[r2SCAN+rVV10] monoclinic ScCuCl4 (#15): average net Bader charge per Cu atom = 0.68 e, average net Bader charge per Sc atom = 2.00 e, average net Bader charge per Cl atom = -0.67 e
[r2SCAN+U] tetragonal WTaCaO6 (#102), T = 300 K: 50% thermal conductivity accumulation frequency = 61 cm⁻¹, 90% thermal conductivity accumulation frequency = 177 cm⁻¹
[HSE] Cs2SrPu2O7 (I4/mmm): calculated band gap Eg = 2.43 eV
[HSE] monoclinic Ga2BaSi2O8 (#15), substitutional Mg impurity at the Ga site, crystallographic site 8f, atomic coordinates (0.13, 0.43, 0.89) (remark: further charges may be stable): (0/−) CTL above the VBM = 1.07 eV, (0/−) CTL below the CBM = 4.93 eV
[r²SCAN] tetragonal RuMnTiGe (#119): electric field gradient Vzz at Ge = 3.91 ×10²¹ V/m², η of the EFG at Ge = 0.00, magnitude of the Ge quadrupole coupling constant = 18.5 MHz, highest ν_NQR(Ge) = 3.09 MHz
[HSE] rhombohedral YHoN2 (#166) (remark: 4f levels left out): calculated band gap Eg = 1.00 eV
[r2SCAN+rVV10] C6H9CdCl2N3S (P-1): volume per atom = 11.8 Å³ per atom; vs expt.: volume 12.17 Å³/atom (150 K, diffraction)
[r²SCAN] Ag3AsS3 (C2/c): energy above the convex hull = 0.0 meV atom⁻¹, atomisation energy per atom = 3.08 eV atom⁻¹, ρ_calc = 5.39 g/cm³; vs expt.: density 5.53 g/cm³ (xanthoconite, X-ray cell)